With r2SCAN, we obtain for cubic cerium monotelluride (CeTe) (space group Fm3̄m, No. 225) a V/N of 33 Å3/atom. In the lab, CeTe (Fm-3m) shows a volume of 31.95 Å³/atom (diffraction).
Calculations on rhombohedral Zn₂Ga₆Al₃ (space group R3̄m, No. 166) with r2SCAN yield a V/N of 17 Å3/atom.
With r2SCAN, we obtain for KBa2IO6 (space group R-3) a V/N of 16 Å3/atom.
Calculations on tetragonal Zn₄S₃Se (space group I4/mmm, No. 139) with r²SCAN+SOC yield a V/N of 17 Å3/atom.
Calculations on orthorhombic barium aluminum oxide (BaAl₂O₄) (space group Ama2, No. 40) with PBEsol yield a V/N of 15 Å3/atom. As measured, BaAl2O4 (P6322) has a volume of 14.82 Å³/atom (diffraction).
With r²SCAN+D3(BJ), we obtain for Nb4Se5STe2 (space group P1) a V/N of 23 Å3/atom.
With r2SCAN, we obtain for hexagonal disodium disulfide (NaS) (space group P6̄m2, No. 187) a V/N of 22 Å3/atom. In experiments on NaS (R-3m), the volume is 26.23 Å³/atom (diffraction).
Calculations on triclinic Ge₂Te₃ (space group P1, No. 1) with PBEsol yield a V/N of 27 Å3/atom.